Values from experiment

SnH8C4Br4O2 (Pbcn, 76 atoms per cell, 298 K, diffraction) by measurement -> unit cell volume 1106 Å³
Sb2Te3 (R-3m, hexagonal axes, 15 atoms per cell, powder, 300 K, XRD Rietveld refinement) by measurement -> unit cell volume 481 Å³
Zr2Ag (I4/mmm, 6 atoms per cell, diffraction) by measurement -> unit cell volume 126.5 Å³
TmIr2 (Fd-3m, Z = 8, diffraction) by measurement -> unit cell volume 418.2 Å³
Cu2HgSnS4 (stannite, I-42m, Z = 2, 300 K) by measurement -> unit cell volume 337.1 Å³
Bi3Re3O11 (KSbO3-type cubic, Pn-3, 68 atoms per cell, single crystal, single-crystal X-ray diffraction) by measurement -> unit cell volume 821.9 Å³
MgAg (Pm-3m, Z = 1, diffraction) by measurement -> unit cell volume 36 Å³
PuPt2 (cubic Laves phase (MgCu2 type), Fd-3m, Z = 8) by measurement -> unit cell volume 448 Å³
YSi2Ni2 (I4/mmm, 10 atoms per cell, diffraction) by measurement -> unit cell volume 149.7 Å³
CaTi4Cu3O12 (Im-3, 40 atoms per cell, diffraction) by measurement -> unit cell volume 400.3 Å³
InPd3 (I4/mmm, 8 atoms per cell) by measurement -> unit cell volume 125.6 Å³
FeS2 (pyrite, Pa-3, 12 atoms per cell) by measurement -> unit cell volume 157.8 Å³
CePtSn (P-62m, Z = 3, X-ray powder diffraction) by measurement -> unit cell volume 206 Å³
Ni (Fm-3m, 4 atoms per cell, polycrystal, grazing-incidence XRD) by measurement -> unit cell volume 43.84 Å³
GdI3O9 (P21/c, Z = 4, diffraction) by measurement -> unit cell volume 805.4 Å³
B2Mo (P6/mmm, 3 atoms per cell, diffraction) by measurement -> unit cell volume 24.81 Å³
Sm4Ge3S12 (hexagonal axes, rhombohedral, R3c, hexagonal axes, Z = 6) by measurement -> unit cell volume 2535 Å³
SrBrF (P4/nmm, 6 atoms per cell) by measurement -> unit cell volume 130.5 Å³
CuSe (klockmannite, P63/mmc, Z = 6) by measurement -> unit cell volume 230.3 Å³
Ca(ZnN)2 (P-3m1, 5 atoms per cell, powder X-ray diffraction) by measurement -> unit cell volume 62.44 Å³
Ba2NiTeO6 (R-3m, hexagonal axes, 60 atoms per cell, diffraction) by measurement -> unit cell volume 832.2 Å³
KNiF3 (Pm-3m, 5 atoms per cell) by measurement -> unit cell volume 64.58 Å³
HoCo2Si2 (I4/mmm, 10 atoms per cell, polycrystal, neutron powder diffraction) by measurement -> unit cell volume 146.4 Å³
BAs (zincblende, F-43m, Z = 4) by measurement -> unit cell volume 108.5 Å³
HgBa2CaCu2O6 (Hg-1212, P4/mmm, 12 atoms per cell) by measurement -> unit cell volume 189.4 Å³
Li2ZnSnSe4 (Pc, Z = 2, 296 K, diffraction) by measurement -> unit cell volume 391.2 Å³
NaF (villiaumite, rock salt, Fm-3m, Z = 4, 298 K, X-ray diffraction) by measurement -> unit cell volume 99.52 Å³
BaHoFe2O5 (P4/mmm, Z = 1, diffraction) by measurement -> unit cell volume 116.5 Å³
EuGePt (P213, 12 atoms per cell, diffraction) by measurement -> unit cell volume 280.5 Å³
C8H7CoNO5 (P-1, Z = 2, 293 K, diffraction) by measurement -> unit cell volume 420.8 Å³
Sr3AlO4F (I4/mcm, Z = 4) by measurement -> unit cell volume 512.6 Å³
NaTmS2 (α-NaFeO2 type, R-3m, hexagonal axes, 12 atoms per cell, X-ray diffraction) by measurement -> unit cell volume 263.9 Å³